Computed values

| crystal | symmetry | case | functional | remark | result | measured |
|---|---|---|---|---|---|---|
| diamond cubic Si | Fd-3m | interstitial N next to interstitial N | HSE | - | net spin moment at charge 0 0 Bohr magnetons | - |
| Li3AgHg | C2/c | - | r²SCAN | - | silver electric field gradient (V_zz) 2.91 ×10²¹ V/m²; Ag quadrupolar asymmetry parameter η_Q 0.32 | - |
| cubic LaMg (110) on CaFe2O4-type SrIn2O4 (001) | - | - | r²SCAN+rVV10 | this method failed a lab check: work of separation | ideal work of separation (W_sep) 3.71 J m⁻² | - |
| HfRh5Al4 | P4/mmm | - | r²SCAN | - | bare Drude plasma energy 4.39 eV; lowest plasmon frequency 20.23 eV; LSPR quality factor −ε′/ε″ (λ = 633 nm) 0.07; fraction of incident sunlight absorbed by an opaque specimen 45 %; visible light transmittance of a 10 nm film 30 %; spectral width of the hyperbolic regime 0.00 eV | - |
| SrNiBi3 | Pmn21 | - | r²SCAN+rVV10 | - | total DOS at the Fermi energy calculated with SOC 0.52 per eV per atom | - |
| rock-salt NaBr | - | - | GGA-PBEsol | - | cell volume per atom 26.0 Å³/atom | volume 26.64 Å³/atom (diffraction) |
| CrRhAl2 | Fm-3m | - | r²SCAN | - | real part of the dielectric function at 633 nm 6.0; imaginary relative permittivity (2nk) at 633 nm 12 | - |
| SrCaAl | Cmcm | - | r²SCAN | - | average Sr Bader charge 0.35 e; average Ca Bader charge 1.15 e; average Al Bader charge -1.49 e | - |
| Ta2WSi6 | C222 | - | HSE | - | formation enthalpy -0.45 eV/atom | - |
| ZrNi2Si2 on diamond(110) | - | - | r²SCAN with HSE06 band edges | this method failed its lab check | n-type Schottky barrier height 4.29 eV; p-type Schottky barrier height 1.00 eV | - |
| SrGd2O4 | Pnma | V_Gd^× center, site 4c at 0.42 0.25 0.39, Gd-rich | r²SCAN | ends as Sr on Gd's site, 4.0 Å from a vacancy of Sr | change in net magnetic moment 4 Bohr magnetons | - |
| cubic RbMnF3 (100)/cubic AlAs (100) heterojunction, fit 2 | - | - | r²SCAN+rVV10 with HSE06 band edges | - | VBM of RbMnF3 relative to AlAs -2.30 eV; CBM of RbMnF3 relative to AlAs 1.21 eV | - |
| La6S5 | C2/m | - | r²SCAN+rVV10 | - | plasma frequency 2.88 eV; root-mean-square Fermi velocity 3.94 ×10⁵ m/s; figure of merit ρ_0λ 24.8 ×10⁻¹⁶ Ω m²; ω_p,min 2.33 eV; largest principal plasma frequency 3.27 eV; product of bulk resistivity and mean free path (ρ_0λ) along the optimal axis 20.3 ×10⁻¹⁶ Ω m² | - |
| amorphous Fe66B34 | - | - | r²SCAN | a learned potential made the glass | mass density (ρ) 7.085 g/cm3; average coordination number 11.975; mean bond length ⟨d⟩ 2.388 Å; formation energy -0.053 eV/atom | - |
| LiLa2US6 | P21/c | - | HSE | - | calculated direct gap E_g^dir 2.79 eV | - |
| WSn4C5 | P3m1 | - | LDA | doubtful: it includes the strain energy of another functional's geometry | formation enthalpy 0.86 eV/atom | - |
| CuAu-ordered GaAlN2 | P-4m2 | Mg_Ga center | r²SCAN with HSE06 band edges | further charges may be stable | number of unpaired electrons in the 0 charge state 1; number of unpaired electrons in the -1 charge state 0.00 | - |
| Sr3Ni2In3 | C2/m | - | r²SCAN | - | g(E_F) 0.48 per eV per atom | - |
| Cu2InGaTe4 | I-42m | - | r²SCAN+rVV10 shifted to the HSE06 gap | - | calculated absorption onset relative to the band gap 0.07 eV; E_onset (direct absorption, α = 10/μm) 1.88 eV; α_direct at λ = 589 nm 18 per μm; ideal solar cell efficiency for a 0.5 μm thick absorber with direct absorption only 25.3 % | - |
| NaTlMoCl6 | P-31c | - | r²SCAN+U+rVV10 | - | ab-plane hole mass 2.2 m₀; m_h* along c 1.5 m₀ | - |
| K3Pb(HF2)F6 | C2/c | - | r²SCAN | - | average QTAIM atomic volume of K 19.6 Å³; average QTAIM atomic volume of Pb 13.0 Å³; average QTAIM atomic volume of H 0.9 Å³; average QTAIM atomic volume of F 17.5 Å³ | - |
| Sr2AgBiO6 | P21/c | - | r²SCAN | - | bulk modulus 86 GPa | - |
| In2SnP | P63/mmc | - | r²SCAN | - | N(E) within ~0.2 eV of E_F 0.386 states/eV per atom | - |
| Mg2B | P-3m1 | - | r²SCAN | - | formation enthalpy -0.07 eV/atom | - |
| Bi2Se | P-3m1 | - | r²SCAN+rVV10 | - | cell volume per atom 31.0 Å³/atom | - |
| Zn3MoO6 | P2 | - | r²SCAN | - | cell volume per atom 11.4 Å³/atom | - |
| SrCu2GeS4 | P3221 | electrons | HSE06 with spin–orbit coupling | - | maximum power factor per unit relaxation time (PF/τ) at 300 K 7.6 ×10¹⁰ W/(m K² s); maximum power factor per unit relaxation time (PF/τ) at 600 K 18 ×10¹⁰ W/(m K² s); maximum power factor per unit relaxation time (PF/τ) at 900 K 25 ×10¹⁰ W/(m K² s) | - |
| rhombohedral Bi2Te3 (0001) on scheelite-type SrZnF4 (001) | - | - | r²SCAN+rVV10 | - | ideal work of separation (W_sep) 0.25 J m⁻²; shortest nearest-neighbour distance across the interface 3.13 Å; interface dipole potential step ΔV -0.26 eV | - |
| KBeAs | Pnma | - | r²SCAN | - | shortest Be–As bond length 2.20 Å; shortest K–Be bond length 3.27 Å | - |
| Ag2CrV2S6 | C2/m | - | r²SCAN | - | effective hole mass along a direction tilted 15° from the normal to the b–c plane 1.0 m₀; valence-band hole effective mass at an angle of 15° to c 3.2 m₀; m_h* (∥ b) 11 m₀ | - |
| Y5Pt4 | Pnma | - | r²SCAN | - | bulk modulus 94 GPa | - |
| RbKS2 | P-62m | - | r²SCAN+rVV10 shifted to the HSE06 gap | - | refractive index at 589 nm (E ⊥ c) 1.74; n_c(589 nm) 2.00 | - |